Computed values

HfMnRu2 [P4/mmm], at the lattice parameters of NbMnRu2 by optB88-vdW+SOC → mean density of states in a window of roughly ±0.2 eV centred on EF 0.535 states/eV per atom, highest spin moment of any atom 3.144 Bohr magnetons, max. abs. orbital moment on a single atom 0.041 Bohr magnetons
RbLiZnF6 [P312], under uniaxial strain of +0.75% in the [0001] direction by LAK (remark: doubtful: the average over energy may be far from the value at the Fermi level itself, and can even change the other way) → mean density of states in a window of roughly ±0.2 eV centred on EF 1.130 states/eV per atom
CuPtAg4 [C2/m] by HISS → mean density of states in a window of roughly ±0.2 eV centred on EF 0.248 states/eV per atom
tetragonal CeC2 [I4/mmm], (110) surface, slab thickness = 10.5 Å by HSE06 → mean density of states in a window of roughly ±0.2 eV centred on EF 0.610 states/eV per atom
CuAl5 [P-3m1], at the lattice parameters of AgAl5 by r2SCAN+SOC → mean density of states in a window of roughly ±0.2 eV centred on EF 0.396 states/eV per atom
RhPt5 [Cmmm] by HSEsol → mean density of states in a window of roughly ±0.2 eV centred on EF 1.333 states/eV per atom, Hill-averaged shear modulus GH 37.80 GPa, Hill Young's modulus EH 108.9 GPa, Poisson's ratio (Hill) 0.440, polycrystalline longitudinal sound velocity 4.156 km s⁻¹, polycrystalline transverse sound velocity 1.356 km s⁻¹
Y4Au2InGa [R-3m] by SCAN → mean density of states in a window of roughly ±0.2 eV centred on EF 0.516 states/eV per atom
HfTa3V4 [Cmmm], at the lattice parameters of HfTa3Nb4 by MS-PBEl → mean density of states in a window of roughly ±0.2 eV centred on EF 1.903 states/eV per atom
PuBi [Fm-3m] by HSE06 → mean density of states in a window of roughly ±0.2 eV centred on EF 1.367 states/eV per atom, DOS spin polarization near EF 81.13 %, highest spin moment of any atom 5.200 Bohr magnetons [experiment: ordered moment = 0.5 μB (for Pu)]
WTi2Si3 [Amm2] by r2SCAN+rVV10 → mean density of states in a window of roughly ±0.2 eV centred on EF 0.416 states/eV per atom
LaIrAl2 [R3m] by vdW-DF3-opt2 → mean density of states in a window of roughly ±0.2 eV centred on EF 0.700 states/eV per atom, Fermi-surface average of vF 3.816 10⁵ m/s
ZrTiV3Fe [R3m] by r2SCAN+rVV10 → mean density of states in a window of roughly ±0.2 eV centred on EF 0.903 states/eV per atom